First-principles data

Ti2ReB2 [P4/mbm] | DFT (r2SCAN) | bulk modulus: 263 GPa
ZrW3Al2C2 [P3m1] | DFT (PBEsol) | density: 10.79 g/cm³ | mean distance to the nearest neighbour: 2.292 Å | lattice constant a: 3.062 Å | lattice constant c: 13.65 Å | mean distance from the Zr site to its 3 nearest neighbours: 2.236 Å
Al4As3P [P-43m] | GFN1-xTB (tight binding) | longitudinal speed of sound in a polycrystal: 5.581 km/s | transverse speed of sound in a polycrystal: 2.949 km/s | elastic Debye temperature: 352.7 K
YCu [Pm-3m] | DFT (PBE) | density of states within about 0.2 eV of the Fermi level: 0.601 states/eV per atom | mean Fermi velocity: 5.691 10⁵ m/s | Drude plasma energy (mean over directions): 5.070 eV | resistivity times mean free path, ρλ (mean over directions): 11.54 10⁻¹⁶ Ω m²
AgI2Cl [Cmc2_1] | r2SCAN+rVV10 | magnetic moment: 0.00 μB/atom
beta-Ca2SiO4 [P2_1/c] | hybrid DFT (HSE06) | theoretical least direct gap: 6.58 eV | density: 3.31 g/cm³ | energy above competing phases: 34 meV/atom [observed: density 3.27 g/cm³ (form I, monoclinic)]
CsTaB6O12 [R-3c] | r2SCAN+rVV10 | magnetic moment: 0.00 μB/atom
KNa2BP2 [I4/mmm] | r2SCAN+rVV10 | magnetic moment: 0.00 μB/atom
La2GeI2 [P-3m1] | DFT (r2SCAN) | electron effective mass: 0.36 m_e
Ag2CuRu [P3m1] | DFT (PBEsol) | theoretical band gap: 0.00 eV
NiMn3O8 [P4332], neutral O vacancy, O-rich | r2SCAN+U | formation energy: 2.23 eV
BaMn2O3 [Immm] | r2SCAN+U fit to orders, Monte Carlo | Néel temperature by the fit to orders: 132 K [observed: Néel temperature 184 K (from the heat capacity, on a single crystal)]
BaNi2V2O8 [R-3] | DFT (PBEsol) | bulk modulus: 74 GPa | shear modulus: 42 GPa | Young's modulus: 106 GPa
Li10Pb2O7 [C2/m] | DFT (r2SCAN) | density: 4.68 g/cm³ | energy above competing phases: 24 meV/atom | cohesive energy: 3.98 eV/atom
Sn2(SO4)F2 [P2] | hybrid DFT (HSE06) | theoretical least direct gap: 3.65 eV
Pu2MgB2 [P-3m1] | DFT (PBE) | theoretical band gap: 0.00 eV
La3Au [P4/mmm] | DFT (r2SCAN) | volume: 31.8 Å³/atom
ThHg6 [P4/mmm] | DFT (r2SCAN) | shear modulus: 18 GPa | Young's modulus: 49 GPa
K3LiBr4 [Pm-3m] | DFT (r2SCAN) | electron effective mass: 0.42 m_e
ZnZr2N2Cl4 [R-3m] | hybrid DFT (HSE06) | theoretical band gap: 2.83 eV
hexagonal antiperovskite Ba3SbN [P6_3/mmc] | r2SCANh | theoretical least direct gap: 1.60 eV | theoretical band gap with spin-orbit coupling: 1.49 eV | density: 5.46 g/cm³ | energy above competing phases: -133 meV/atom
HoBiO3 [R3c] | DFT (r2SCAN) | density: 8.96 g/cm³ | energy above competing phases: 56 meV/atom
ZnSe [P63/mmc] | DFT (PBE) | formation energy: -0.39 eV/atom [observed: ZnSe (F-43m): formation enthalpy -163 kJ/mol (298 K)]
Nb2RuC [P6_3/mmc] | DFT (PBEsol) | lowest optical phonon at the zone centre (negative if imaginary): 51.36 cm⁻¹
β-CsBiS2 [P21/c], P on S's site | r2SCAN+rVV10, against HSE06's band edges | defect's deepest level, from the nearer band edge: 1.10 eV | defect's donor level, below the conduction-band bottom: 1.10 eV | dopant's acceptor level above the valence-band top: 1.24 eV
As2Te3 [C2] | rev-vdW-DF2 | volume: 29.9 Å³/atom [observed: As2Te3 (C2/m): volume 28.47 Å³/atom (diffraction)]
NaB2F7 [C2] | DFT (r2SCAN) | density: 2.22 g/cm³ | cohesive energy: 5.07 eV/atom
PbAl2O4 [Ama2] | r2SCAN+rVV10 | density: 5.54 g/cm³ | energy above competing phases: 40 meV/atom | cohesive energy: 5.87 eV/atom [observed: PbAl2O4 (P21): density 5640 kg/m³, or 5.64 g/cm³]
Tl2TeCl6 [Fm-3m], +1% uniaxial strain along [001] | GLLB-SC | theoretical smallest direct gap: 3.743 eV
RuNi2Al3 [Cmmm], (100) face, 6.1 Å film | DFT (r2SCAN) | surface energy: 2.13 J/m2
MoRu [P-6m2], (11-20) face, 12.3 Å film | revPBE (remark: doubtful: it includes the strain energy of another functional's geometry) | surface energy: 2.43 J/m2
cristobalite-type BPO4 [I-4], +3% biaxial strain in the (100) plane, other dimensions held | GLLB-SC | hole mass (harmonic mean over directions): 4.279 m_e